Calculated properties

hexagonal Yb2AsI [P63/mmc] was studied in r2SCAN, where its compression modulus equals 36 GPa.

In the lab, AuAg3Te2 (cubic petzite, I4132) shows a bulk modulus of 52 GPa (powder, high-pressure XRD). monoclinic AuAg3Te2 [P21] was studied in r2SCAN+rVV10, where its compression modulus equals 40 GPa.

trigonal WHfC [P3m1] was studied in PET-OMat-S (machine-learned potential), where its compression modulus equals 219 GPa.

tetragonal Tl5RhCe [P4/mmm] was studied in r2SCAN, where its compression modulus equals 62 GPa.

Within r2SCAN+rVV10, hexagonal LiBC [P63/mmc] is found to have a compression modulus of 160 GPa.

Experimentally, SrMoO4 (I41/a) has a bulk modulus of 73 GPa. SrMoO4 [P-4] was studied in r2SCAN, where its compression modulus equals 66 GPa.

Experimentally, SrF2 (Fm-3m) has a bulk modulus of 71.4 GPa (at 298 K, by ultrasonic pulse superposition, on a single crystal). cubic SrF2 was studied in PBEsol, where its compression modulus equals 73 GPa.

hexagonal Bi5TiCe3 [P63/mcm] was studied in r2SCAN+rVV10, where its compression modulus equals 60 GPa.